Nb2PdSe4S2 [C2/m] by r2SCAN+rVV10 => principal EFG component Vzz at the Nb site 4.65 ×10²¹ V/m², ηQ(Nb) 0.77, magnitude of the Nb quadrupole coupling constant 36.0 MHz, highest NQR transition frequency for Nb 5.70 MHz, principal EFG component Vzz at the S site -1.34 ×10²¹ V/m², ηQ(S) 0.68
Rb2ScPuSe4 [P2/m] by r2SCAN+rVV10 => energy above hull (E_hull) 17 meV/atom, cohesive energy per atom 4.38 eV/atom, theoretical density 5.46 g/cm³, SOC-corrected formation energy -1.818 eV/atom
zircon-type O4PYb by revTPSS => enthalpy of formation -2.8 eV/atom; vs lab value: formation enthalpy -1937 kJ/mol (powder, 298 K, oxide-melt drop solution calorimetry)
Hf3Co8Ni [R3m] by r²SCAN => principal EFG component Vzz at the Ni site -0.29 ×10²¹ V/m², ηQ(Ni) 0.00, magnitude of the Ni quadrupole coupling constant 1.12 MHz, highest NQR transition frequency for Ni 0.559 MHz
Hf3O8Sr2 (31-1) [C2/m], top layer 2 O, then Hf by r²SCAN => change in distance of the outermost O atoms from the slab midplane on relaxation -0.06 Å
3R-CrCuO2 by PBE+U => isotropic shear modulus 59.1 GPa, isotropic Young's modulus 157 GPa, isotropic Poisson's ratio 0.331, C11 230 GPa, C12 70.2 GPa, C13 113 GPa; vs lab value: C11 242 GPa (experimental value quoted from Aktas et al.)
BiBrPbS2 [P2_1/m] by r2SCAN+rVV10 shifted to the HSE06 gap => static index of refraction (electronic only) 2.77, electronic part of the relative permittivity (εel) 7.68, index of refraction n for 589 nm light 3.13, long-wavelength birefringence 0.436, birefringence (λ = 589 nm) 0.659, direct absorption edge (α = 1 μm⁻¹) 2.51 eV
BaGe4O9 [P321], Fe_{Ge} defect, site at 0 0 0, multiplicity 1, Wyckoff letter a by r2SCAN with HSE06 band edges (remark: further charges may be stable) => ZPL (e⁻ capture at q = +1) 3.29 eV, reorganization energy for electron capture by the q = +1 defect 0.71 eV, average vibrational quantum for electron capture by a centre of charge +1 80 meV, lower limit on the Huang–Rhys factor for electron capture by a center of charge +1 8.9, emission maximum assuming radiative electron capture by a center of charge +1 2.58 eV
AsSb2Sc4Te [Cmmm] by PBEsol => lowest optical phonon frequency at Γ (imaginary shown as negative) 72.91 cm^-1
Al2MgNi [Cmcm] by PBEsol => bulk modulus 93 GPa
AsSc4Se3 [Pm-3m] by r²SCAN => calculated band-gap energy 0.0 eV
S2TiTl [P6_3/mmc] by r²SCAN => atomic volume 23 Å^3/atom
CuK2P [Cmcm], free carriers (electrons) by r2SCAN + SOC => Seebeck coefficient S at T = 600 K and doping concentration 1e+18 cm⁻³ -499 μV/K, Seebeck coefficient S at T = 600 K and doping concentration 1e+19 cm⁻³ -304 μV/K, Seebeck coefficient S at T = 600 K and doping concentration 1e+20 cm⁻³ -133 μV/K, Seebeck coefficient S at T = 600 K and doping concentration 1e+21 cm⁻³ -56 μV/K
MgGe(PO4)2 [C2/m] by HSE06 => electronic part of the relative permittivity (εel) 2.84, refractive index 1.69, refractive index anisotropy (Δn) 0.037, sub-bandgap reflectance 0.065, electronic polarisability 11.4 Å³ per formula unit
YTiO3 [Cc] by r2SCAN+U => theoretical density 4.81 g/cm³, energy relative to competing phases 43 meV/atom
HfN4Sc3 [Cmmm] by r²SCAN => elastic stiffness C44 183 GPa, elastic stiffness C55 178 GPa, elastic stiffness C66 182 GPa
CoFe4 [I4/mmm] by r²SCAN => magnetic moment 2.5 Bohr magnetons per atom
Zr3Ni4Sb2As2 [I-42m] by r²SCAN => energy above hull (E_hull) 70 meV/atom, cohesive energy per atom 4.97 eV/atom, theoretical density 7.25 g/cm³, SOC-corrected formation energy -0.740 eV/atom
Mn2O13P4 [C2/c] by r2SCAN+U+rVV10 => principal EFG component Vzz at the Mn site -2.14 ×10²¹ V/m², ηQ(Mn) 0.81, magnitude of the Mn quadrupole coupling constant 17.1 MHz, highest NQR transition frequency for Mn 4.66 MHz
Ga impurity on a mixed (Ge,Si) site at the interface between PtSi(110) and Si0.5Ge0.5(111), 1.25×10¹⁴ atoms/cm² by HSE06 (remark: the Fermi level reaches a band edge; an idealized interface; the same calculation in r2SCAN failed its lab check) => electron injection barrier at the contact 0.97 eV, hole Schottky barrier height -0.05 eV
Cr2O12S3 [P2_1/c] by r2SCAN+U shifted to the HSE06 gap => static index of refraction (electronic only) 1.75, electronic part of the relative permittivity (εel) 3.06, index of refraction n for 589 nm light 1.78, long-wavelength birefringence 0.010, birefringence (λ = 589 nm) 0.012, Abbe's number 38
Sr8N4S [F-43m], at 300 K by r2SCAN+rVV10 => third-order anharmonic force in classically sampled thermal configurations as a percent of the harmonic force 21, Γ_4ph as a percentage of Γ_total for heat-carrying phonons 5, percentage of lattice thermal conductivity from wave-like tunnelling 13
Ba2ErPO6 [Fm-3m], +1.6% uniaxial strain along [110] by PBEsol => theoretical density 7.419 g/cm³, mean nearest-neighbour (NN) spacing 2.010 Å, shortest Ba–neighbor distance in the first coordination shell 2.810 Å, distance from barium to the furthest atom in its first coordination sphere 2.871 Å, mean ε_trans -0.405 %
film of cubic AuZn(110) on tetragonal AlInP2(112) [zincblende (110)] by r2SCAN+rVV10 => shortest interatomic distance across the interface 2.40 Å, interfacial dipole energy 0.04 eV